Q: What does DFT (r2SCAN) give for tetragonal BaMg4Si2 in #136?
A: The volume is 24 Å³ per atom.

Task: estimate the DFT (PBE) result for CsCl-type RuGa.
Answer: volume 14 Å³ per atom
Experimentally, it has a volume of 13.64 Å³/atom (diffraction).

Q: What does DFT-LDA give for NaN3 in R-3m (at 9 GPa)?
A: The calculated smallest direct gap is 3.971 eV.

Q: What does DFT (PBEsol) give for fluorite-type SrCl2 in Fm-3m (-4.5% uniaxial strain along [111], other dimensions held)?
A: The energy relative to the unstrained cell is 10.50 meV/atom and the uniaxial stress, positive in tension is -2.670 GPa.

Task: estimate the DFT (r2SCAN) result for cubic Mn2VGa in #225.
Answer: energy of formation -0.3 eV per atom

Q: What does DFT (r2SCAN) give for cubic MoSCl in #216?
A: The density is 4.67 g/cm³, the energy above competing phases is -23 meV/atom and the cohesive energy is 4.39 eV/atom.

Q: What does GLLB-SC give for tetragonal Ga3AlP4 in #121 (at the lattice parameters of Ga3AlAs4)?
A: The calculated smallest direct gap is 2.243 eV.

Task: estimate the HSE06 with spin-orbit coupling result for monoclinic LiLuOF2 in #14.
Answer: calculated band gap 6.5 eV

Q: What does r2SCAN+rVV10 give for trigonal TaSeS in #164 (remark: the magnetic order is undecided)?
A: The net moment is 0.3 μB per atom.

Q: What does DFT (r2SCAN) give for tetragonal Pd5HgIn4 in #123?
A: The volume is 17 Å³ per atom.

Q: What does PET-OMAD, harmonic, on a structure that the potential relaxed and DFT didn't give for cubic ScAg2Ga in #225?
A: The lowest optical phonon at Γ (negative if imaginary) by a learned potential is 100 cm⁻¹, the highest phonon at Γ without the LO shift by a learned potential is 215 cm⁻¹, the lowest phonon among the waves that double the cell (negative if imaginary) by a learned potential is -31 cm⁻¹, the most imaginary phonon (negative, or 0 if there is none) by a learned potential is -31 cm⁻¹ and the top of the phonon spectrum by a learned potential is 230 cm⁻¹.

Task: estimate the revPBE result for tetragonal B2NAs in #115.
Answer: volume 10 Å³ per atom

Task: estimate the r2SCAN+rVV10 result for rhombohedral NaSrCl3 in #148.
Answer: energy of formation -2.6 eV per atom

Task: estimate the DFT-LDA result for a sheet of SnO in Pmn21 (4 layers) (remark: doubtful: it includes the strain energy of another functional's geometry).
Answer: cleavage energy 0.3 J/m²

Q: What does DFT (PBEsol) give for an indium atom occupying a gallium lattice site in rhombohedral GaAl3O6 in #146 (substituted fraction x = 1/4)?
A: The lattice constant a is 4.868 Å, the lattice constant c is 13.18 Å, the mean distance from the doped site to its 6 nearest neighbours is 2.133 Å and the change in volume per atom is 1.920 %.

Task: estimate the DFT (PBEsol) result for orthorhombic SrSn in #63 (remark: without LO-TO splitting).
Answer: top optical phonon 151 cm⁻¹

Q: What does DFT (PBEsol) give for LaIn3 in Pm-3m (+1.5% uniaxial strain along [110])?
A: The volume is 26 Å³ per atom.

Q: What does r2SCAN, of the electrons alone, at long wavelengths give for orthorhombic Rb2PdSe2 in #71?
A: The refractive index is 2.390 and the birefringence is 1.004.

Q: What does DFT (PBEsol) give for BAlN2 in P-4m2?
A: The shear modulus (Hill average) is 178.4 GPa, the Young's modulus (Hill average) is 437.9 GPa, the elastic constant C11 is 563.0 GPa, the elastic constant C12 is 42.94 GPa and the elastic constant C13 is 172.4 GPa.

Q: What does r2SCAN+rVV10 give for RbNaIn2Te4 in I-4?
A: The density is 4.62 g/cm³, the energy above competing phases is 64 meV/atom and the cohesive energy is 2.89 eV/atom.

Q: What does DFT (r2SCAN) give for cubic LuTlH3 in #221?
A: The density is 9.35 g/cm³, the cohesive energy is 2.06 eV/atom and the states at Fermi level is 0.427 per eV per atom.

Q: What does HSEsol give for rhombohedral LiBiTiSnO6 in #146 (uniaxially strained by +1.5% along [11-20])?
A: The calculated smallest direct gap is 3.678 eV.

Q: What does r2SCAN+D4 give for monoclinic SO3ClF in #4?
A: The energy of formation is -1.0 eV per atom.

Task: estimate the DFT (PBEsol) result for CaCN2 in R-3m (+1.5% uniaxial strain along [0001]).
Answer: volume 14 Å³ per atom
Experimentally, unstrained CaCN2 (R-3m) has a volume of 14.54 Å³/atom (diffraction).